Computed values

Crystal; Symmetry; System; Method; Remark; Result; experiment
C16H16N2O5S; P2_1, monoclinic; -; r2SCAN+rVV10; -; "electron effective mass along a 1.7 m_0; electron effective mass along b 15 m_0"; -
Fe6SiGe2; P-62m, hexagonal; -; OFR2; doubtful: it includes the strain energy of another functional's geometry; E_f -0.14 eV atom⁻¹; -
MgCdTe2; P-4m2; -; Boltzmann equation in r2SCAN; -; "fraction of the phonon thermal conductivity carried by interband tunneling at 300 K (r2SCAN BTE) 1.00 %; r2SCAN Boltzmann-transport lattice thermal conductivity anisotropy (highest/lowest direction) at 300 K 1.16; lowest directional κL at 300 K (r2SCAN, phonon BTE) 5.38 W m-1 K-1; mean fractional phonon linewidth at T = 300 K from r²SCAN Boltzmann transport calculations 1.20 %; mean phonon thermal conductivity at 300 K calculated with the r2SCAN functional 5.9 W m-1 K-1"; -
GaAgSe2O8; C2/m, monoclinic; biaxial ε∥ = -2%, (001) plane; DFT (PBEsol); -; "E_strained − E_unstrained 4.432 meV/atom; average in-plane stress (tensile positive) -2.715 GPa"; -
La3MnGaS7; P63; -; HSE06 hybrid DFT; -; calculated lowest direct bandgap 3.14 eV; -
NiRuTi2Sb2; I-42d, tetragonal; -; r2SCAN meta-GGA; -; "unit-cell edge length a 6.019 Å; c 12.00 Å; theoretical density 7.622 g/cm3; ⟨dNN⟩ 2.575 Å; closest atom–atom distance 2.562 Å"; -
crystalline Ir3Al electrode on amorphous Al2O3, with 2 interfacial O atoms per nm²; -; -; r2SCAN with HSE06 band edges; "a learned potential made the glass; doubtful"; Schottky barrier height for holes 3.445 eV; -
Rh3W; P6_3/mmc, hexagonal; -; DFT (PBEsol); -; mean atomic volume 13.9 A^3/atom; volume 14.00 Å³/atom (diffraction)